Computed values

rock-salt ClLi ((110) biaxial strain, ε = -1.5%) was studied in DFT-LDA, where its theoretical band gap equals 6.16 eV. In the lab, unstrained ClLi (Fm-3m) shows a band gap of 9.5 eV (approximate, exciton absorption not clearly separated, optical absorption).

ordered Sn0.25Si0.75S2 in I-4, No. 82 was studied in r2SCAN+rVV10, where its theoretical band gap equals 2.07 eV.

F6Rb3Y in I4/mmm, No. 139 was studied in r2SCAN meta-GGA, where its theoretical band gap equals 5.76 eV.

bcc W ((001) biaxial strain, ε = -3%) was studied in DFT-LDA, where its theoretical band gap equals 0.00 eV. When unstrained W (Im-3m) is measured, the band gap is 0 eV (a metal, no gap).

AlF6LiRb2 in Fm-3m, No. 225 was studied in HSE06 hybrid DFT, where its theoretical band gap equals 9.95 eV.

wurtzstannite Cu2Se4SiZn was studied in HSE06 hybrid DFT, where its theoretical band gap equals 1.68 eV. As measured, it has a band gap of 2.2 eV (wurtz-stannite, indirect, E parallel to c, extrapolated to 0 K).

Within r2SCAN meta-GGA, C2Li2O4 in P1, No. 1 is found to have a theoretical band gap of 3.59 eV.

Within GW (G0W0@r2SCAN), BrInSe in R3m, No. 160 (start: r²SCAN) is found to have a theoretical band gap of 2.81 eV.

Co10IrNi in P3m1, No. 156 was studied in r2SCAN meta-GGA, where its theoretical band gap equals 0.00 eV.

A (11-20)-oriented surface of ordered AlP0.25As0.5Sb0.25 in P3m1, No. 156 (film thickness 10.2 Å) was studied in PBE0@PBE, where its theoretical band gap equals 2.33 eV.

Within DD-RSH-CAM with spin-orbit coupling, AsLiZn in P4/nmm, No. 129 is found to have a theoretical band gap of 1.52 eV. Measurements on AsLiZn (F-43m) find a band gap of 1.5 eV (direct).

BiF2LaTe2 in P3m1, No. 156 ((2,2) superlattice) was studied in HSE06@PBE, where its theoretical band gap equals 1.23 eV.

GePdSe in P213, No. 198 was studied in HSE06 hybrid DFT, where its theoretical band gap equals 0.15 eV.

MgO in Fm-3m, No. 225 ((001) biaxial strain, ε = +1.2%) was studied in HSE06@PBE, where its theoretical band gap equals 6.27 eV. Measurements on unstrained MgO (Fm-3m) find a band gap of 7.7 eV (direct, optical).

Within BLYP, sphalerite-type CdTe is found to have a theoretical band gap of 0.39 eV. When CdTe (F-43m) is measured, the band gap is 1.5 eV (sphalerite, at Γ).

ThFe4P12 in Im-3 was studied in DFT (PBE), where its theoretical band gap equals 0.57 eV.